Calculated properties

HSE06 run on amorphous As49Ge5S9.2Se36.8 (remark: a learned potential made the glass) finished: computed electronic gap not counting tail states = 2.123 eV
r2SCAN+U run on triclinic NaPb2PuBr8 [No. 2] finished: net magnetization = 0.42 μB per atom
r2SCANh run on KEuSiS4 [P21] finished: computed band gap = 0.68 eV; vs measured: band gap 1.72 eV
r2SCAN run on monoclinic Ti5TaN6 [No. 12] finished: formation energy = -1.81 eV/atom
r2SCAN run on Sr3Ga3TaSi2O14 [P321] finished: electron DOS effective mass = 0.72 mₑ, effective conduction band density of states (300 K) = 1.5e+19 cm⁻³, energy offset of the second conduction band from the first = 0.74 eV, valence-band hole effective mass = 5.6 mₑ, mh* (DOS) = 13 mₑ, effective valence band density of states (300 K) = 1.2e+21 cm⁻³
PBEsol run on AlB2-type magnesium diboride [No. 191] finished: average volume per atom = 9.5 A^3/atom; vs measured: volume 9.68 Å³/atom (diffraction)
r2SCAN run on Ti3RhIrIn3 [P-6] finished: Fermi-level density of states g(EF) in the presence of SOC = 0.33 per eV per atom
r2SCAN run on orthorhombic CaLaAuSi3 [No. 69] finished: orbital-resolved DOS at EF for Ca 3d (eV⁻¹ per Ca atom) = 0.46, orbital-resolved DOS at EF for La 5d (eV⁻¹ per La atom) = 0.86, orbital-resolved DOS at EF for La 4f (eV⁻¹ per La atom) = 0.077, orbital-resolved DOS at EF for Au 5d (eV⁻¹ per Au atom) = 0.059, orbital-resolved DOS at EF for Si 3p (eV⁻¹ per Si atom) = 0.15
r2SCAN run on B2 TaW finished: Ta 5d electron count per atom (filled states) = 4.0, Ta 5d-band center vs. EF (occupied states) = -2.11 eV, W 5d electron count per atom (filled states) = 5.0, W 5d-band center vs. EF (occupied states) = -2.00 eV
AM05 run on tetragonal MgTiCu4In2 [No. 123] finished: formation energy = -0.12 eV/atom
r2SCAN run on tetragonal MnPd6Ge [No. 123] finished: elastic stiffness C11 = 197 GPa, elastic stiffness C12 = 153 GPa, elastic stiffness C13 = 154 GPa, elastic stiffness C33 = 195 GPa, elastic stiffness C44 = 72.5 GPa, elastic stiffness C66 = 67.9 GPa
r2SCAN + spin-orbit coupling run on orthorhombic GePS [No. 52] finished: VB spin splitting = 0.00 meV, valence-band spin-splitting coefficient α = 0.00 eV Å, conduction band spin-splitting energy = 0.00 meV, spin-splitting strength α in the conduction band = 0.00 eV Å
HSE06 + spin-orbit coupling run on tetragonal lithium nitride hydride [No. 88], free holes finished: Seebeck coefficient (1e+18 cm⁻³ doping, 300 K) = 750 μV K⁻¹, Seebeck coefficient (1e+19 cm⁻³ doping, 300 K) = 552 μV K⁻¹, Seebeck coefficient (1e+20 cm⁻³ doping, 300 K) = 354 μV K⁻¹, Seebeck coefficient (1e+21 cm⁻³ doping, 300 K) = 159 μV K⁻¹
r2SCAN+rVV10 shifted to the HSE06 gap run on monoclinic CsErGeTe3 [No. 11] finished: refractive index at 589 nm at 22° to the c axis = 2.84, nb(589 nm) = 3.46, index of refraction at 46° to the a-axis for a wavelength of 589 nm = 3.16
r2SCAN run on PdAu4Zn5 [P4/mmm] finished: Pd 4d electron count per atom (filled states) = 9.6, Pd 4d-band center vs. EF (occupied states) = -3.24 eV, Au 5d electron count per atom (filled states) = 9.8, Au 5d-band center vs. EF (occupied states) = -5.13 eV, Zn 3d electron count per atom (filled states) = 10, Zn 3d-band center vs. EF (occupied states) = -7.81 eV
r2SCAN+U run on monoclinic LiCr2P3O10 [No. 11] finished: abs(CQ) for Cr = 20.4 MHz, highest Cr NQR frequency = 10.3 MHz
r2SCAN+rVV10 run on rhombohedral La2BiTe [No. 166] finished: shear modulus G = 30.3 GPa, E-modulus = 77.0 GPa, Poisson's ratio (μ) = 0.27, mass density = 7.27 g cm⁻³, bulk modulus = 56.6 GPa, elastic anisotropy (universal index) = 2.5
r2SCAN run on orthorhombic plutonium monosilicide [No. 62] finished: ε2 at 3 eV excluding the intraband (Drude) term = 15, ε2 at 5 eV excluding the intraband (Drude) term = 9.4
r2SCAN + spin-orbit coupling run on rock-salt RbI [Fm-3m], electrons finished: Seebeck coefficient (1e+18 cm⁻³ doping, 900 K) = -500 μV K⁻¹, Seebeck coefficient (1e+19 cm⁻³ doping, 900 K) = -305 μV K⁻¹, Seebeck coefficient (1e+20 cm⁻³ doping, 900 K) = -132 μV K⁻¹
HSE06 run on Sr2PdAl2Ga [P-6m2] finished: average volume per atom = 25.8 A^3/atom
HSE12 run on SrMnSi, (100)-oriented slab, about 10 Å thick (on the ordered crystal's own axes), with Ba for the outermost Sr finished: net magnetization = 1.13 μB per atom
r2SCAN+rVV10 shifted to the HSE06 gap run on rhombohedral Na2AgSbCl6 [No. 146] finished: long-wavelength index of refraction = 1.98, clamped-ion dielectric permittivity ε(∞) = 3.93, real refractive index (589 nm) = 2.07, Δn(λ → ∞) = 0.010, 589 nm birefringence = 0.014, Abbe value = 14
a Pourbaix diagram (r2SCAN, with tabulated energies of ions and oxides) run on hexagonal Mg6Zn3Ga [No. 186], pH: 7 finished: thermodynamic driving force for aqueous decomposition at pH 7 and a potential of 1.23 V = 5.50 eV/atom, dissolved plus gaseous atom fraction on an O- and H-free basis (pH = 7, E = 1.23 V) = 85 %, volume of oxygen-bearing solid decomposition products relative to the original volume at 1.23 V and pH 7 = 0.2
r2SCAN run on rhombohedral CdZn3SeTe3 [No. 160], bismuth-for-tellurium substitution (site 3 of 3), 1 in 12 finished: lattice parameter a = 4.320 Å, unit-cell edge length c = 42.70 Å, mean dopant–neighbour distance over the 4 closest atoms = 2.681 Å, relative change in volume per atom = 0.445 %
r2SCAN run on monoclinic Ti4PSe5 [No. 12] finished: elastic stiffness C46 = -6.8 GPa
PBEsol run on orthorhombic Al3GaSb2Bi2 [No. 42], -2% uniaxial strain along [010] finished: frequency of the lowest Γ-point optical mode (negative values denote imaginary frequencies) = 44.59 1/cm
r2SCAN run on orthorhombic Na2PdS2 [No. 36] (remark: signs depend on the cell's orientation) finished: electronic contribution to the Pockels coefficient r51 = -2.75 pm/V, electronic contribution to the Pockels coefficient r33 = -0.94 pm/V, electronic contribution to the Pockels coefficient r13 = -1.57 pm/V, electronic contribution to the Pockels coefficient r23 = 0.33 pm/V, electronic contribution to the Pockels coefficient r42 = 0.28 pm/V
derived from r2SCAN and from AFQMC on cohesion (with the RPA's size correction) run on orthorhombic Al5As3S3 [No. 25] finished: AFQMC cohesive energy density = 0.1822 eV/Å³
HSE06 run on hexagonal AuAl [No. 191] finished: computed band gap = 0.00 eV; vs measured: AuAl (monoclinic B31, P21/m): band gap 0 eV (metallic, no gap)
r2SCAN+rVV10 run on Pt(NH3)2Cl2 [P4/mnc] finished: average Bader volume per Pt atom = 18.1 Å^3, average Bader volume per N atom = 12.7 Å^3, average Bader volume per H atom = 3.6 Å^3, average Bader volume per Cl atom = 29.9 Å^3
r2SCAN run on LiMgGe [Pmmn] finished: Ge 4s electron count per atom (filled states) = 1.7, Ge 4s-band center vs. EF (occupied states) = -8.30 eV, Ge 4p electron count per atom (filled states) = 4.0, Ge 4p-band center vs. EF (occupied states) = -2.28 eV
HSE06 run on antiperovskite Mn3HgN [Pm-3m] (remark: not the ground state) finished: frequency of the lowest Γ-point optical mode (negative values denote imaginary frequencies) = 114.5 1/cm